{"formula": "Sr2Pt4Al5", "sg": "Fmmm", "xc": "r2SCAN", "volume-normalized absorption cross section of a small nanosphere in water (400–700 nm) [μm²/μm³]": 19, "volume-normalized absorption cross section of a small nanosphere in water (700–1350 nm) [μm²/μm³]": 5.3}
{"formula": "C17H19N", "sg": "P-1, #2", "xc": "HSE06", "calculated E_gap [eV]": 4.7}
{"formula": "Ga2PtY", "sg": "Cmcm, #63", "xc": "r2SCAN", "incompressibility [GPa]": 117}
{"formula": "NpK2Se3", "sg": "C2/m, #12", "xc": "r²SCAN+rVV10 shifted to the HSE06 gap", "n(589 nm, E ⊥ ab)": 2.28, "nb(589 nm)": 2.50, "refractive index na at 589 nm": 2.52}
{"formula": "tin telluride (SnTe)", "sg": "Pnma, #62", "case": "In at the Sn position (In_Sn)", "xc": "DD-RSH-CAM", "acceptor ionization energy (0/-) [eV]": 0.00, "charge-state transition level (0/-) under the CBM [eV]": 0.35}
{"formula": "BaGe6N8", "sg": "Imm2", "xc": "r2SCAN", "cV(298 K) [J g⁻¹ K⁻¹]": 0.382}
{"formula": "CrBiSe2", "sg": "R-3m, #166", "xc": "r²SCAN+rVV10", "remark": "metallic, and in good metals electrons carry most of the heat", "B/G": 3.34, "longitudinal sound velocity [km/s]": 3.64, "vt [km/s]": 1.68, "average sound velocity [km/s]": 1.90, "ΘD [K]": 195, "minimum lattice contribution to the thermal conductivity [W m⁻¹ K⁻¹]": 0.46}
{"formula": "Lu2OF4", "sg": "Pmc21", "case": "site: Lu1", "xc": "PBEsol ΔSCF, scaled to measurement", "estimated E_abs (Ce³⁺, lowest 4f→5d) [eV]": 4.02}
{"formula": "amorphous As25Sb25Se50", "xc": "r²SCAN with HSE06's shift", "remark": "a learned potential made the glass", "refractive index (1550 nm)": 3.381}
{"formula": "In4CdP4S", "sg": "R3m, #160", "xc": "HSE06 + SOC", "intrinsic Saa(900 K) [μV K⁻¹]": -457, "undoped thermopower at 900 K with ∇T along c [μV K⁻¹]": -762}
{"formula": "Zn4AuAg3Sr2", "sg": "P-4m2, #115", "xc": "r2SCAN", "number of electrons in occupied 4d states per Ag atom": 9.9, "normalized first moment of the occupied Ag 4d projected density of states about EF [eV]": -5.19, "number of electrons in occupied 5d states per Au atom": 9.8, "normalized first moment of the occupied Au 5d projected density of states about EF [eV]": -4.75, "number of electrons in occupied 3d states per Zn atom": 10, "normalized first moment of the occupied Zn 3d projected density of states about EF [eV]": -7.51}
{"formula": "SnCo2Th", "sg": "Fm-3m, #225", "case": "elements: metals", "xc": "r2SCAN", "minimum anti-site pair energy [eV]": 2.52}
{"formula": "microcline (AlKSi3O8)", "case": "holes in the valence band", "xc": "HSE06 + SOC", "remark": "The holes are so heavy that they may hop rather than move in bands, which the calculation assumes", "Seebeck coefficient S at T = 300 K and doping concentration 1e+18 cm⁻³ [μV K⁻¹]": 724, "Seebeck coefficient S at T = 300 K and doping concentration 1e+19 cm⁻³ [μV K⁻¹]": 525, "Seebeck coefficient S at T = 300 K and doping concentration 1e+20 cm⁻³ [μV K⁻¹]": 327, "Seebeck coefficient S at T = 300 K and doping concentration 1e+21 cm⁻³ [μV K⁻¹]": 127}
{"formula": "AlZn3Ag4Ca2", "sg": "P-4m2, #115", "xc": "r2SCAN", "shear modulus G [GPa]": 10.6, "E [GPa]": 30.1, "Poisson's ratio (μ)": 0.42, "theoretical density [g/cm^3]": 6.02, "bulk modulus [GPa]": 63.4, "universal anisotropy index A^U": 13}
{"formula": "PtSrO3", "sg": "Cmcm, #63", "xc": "r2SCAN", "remark": "without LO-TO splitting", "highest optical phonon frequency at Γ [1/cm]": 636}
{"formula": "Pd2Ca3Ge3", "sg": "Cmcm, #63", "xc": "r2SCAN", "partial DOS of Ca 3d states at EF per eV and Ca atom": 0.41, "partial DOS of Pd 4d states at EF per eV and Pd atom": 0.35, "partial DOS of Ge 4s states at EF per eV and Ge atom": 0.031, "partial DOS of Ge 4p states at EF per eV and Ge atom": 0.79}
{"formula": "BiBa2SbS5", "sg": "Cmc21, #36", "case": "electrons in the conduction band", "xc": "HSE06 + SOC", "highest power factor normalised by the relaxation time at 600 K with a Seebeck coefficient of magnitude no less than 100 microvolts per K [×10¹⁰ W/(m K² s)]": 7.8}
{"formula": "InNaK2P2", "sg": "Ibam, #72", "case": "holes in the valence band", "xc": "r²SCAN + SOC", "Seebeck coefficient S at T = 900 K and doping concentration 1e+18 cm⁻³ [μV K⁻¹]": 762, "Seebeck coefficient S at T = 900 K and doping concentration 1e+19 cm⁻³ [μV K⁻¹]": 564, "Seebeck coefficient S at T = 900 K and doping concentration 1e+20 cm⁻³ [μV K⁻¹]": 368, "Seebeck coefficient S at T = 900 K and doping concentration 1e+21 cm⁻³ [μV K⁻¹]": 186}
{"formula": "Sc2MgGeN4", "sg": "I-42m, #121", "case": "-1% uniaxial deformation along [100]", "xc": "HSE06", "unit-cell parameter c [angstrom]": 9.241, "theoretical density [g/cm^3]": 3.833, "mean NN distance [angstrom]": 1.965, "shortest bond length from Ge to its first coordination sphere [angstrom]": 1.881, "distance from germanium to the furthest atom in its first coordination sphere [angstrom]": 1.881, "average transverse strain [%]": 0.408}
{"formula": "Cu2AuGa", "sg": "I-4m2", "xc": "r2SCAN", "reflectivity for light of wavelength 450 nm [%]": 53, "reflectivity for light of wavelength 550 nm [%]": 64, "reflectivity for light of wavelength 633 nm [%]": 76, "reflectivity for light of wavelength 650 nm [%]": 78}
{"formula": "β-platinum(II) iodide", "xc": "r2SCAN", "heat of formation [eV per atom]": -0.2, "measured": "PtI2 (phase not stated): formation enthalpy = -17 kJ/mol (298.15 K)"}
{"formula": "tetragonal CHN", "xc": "r²SCAN+D3(BJ)", "average electron effective mass [mₑ]": 1.03}
{"formula": "TiHf4S6Se4", "sg": "P3m1, #156", "xc": "r²SCAN+D3(BJ)-ATM", "volume per atom [Å³ per atom]": 23}
{"formula": "InCu2ScO4", "sg": "P-3m1, #164", "xc": "rev-vdW-DF2", "calculated smallest direct gap [eV]": 1.063}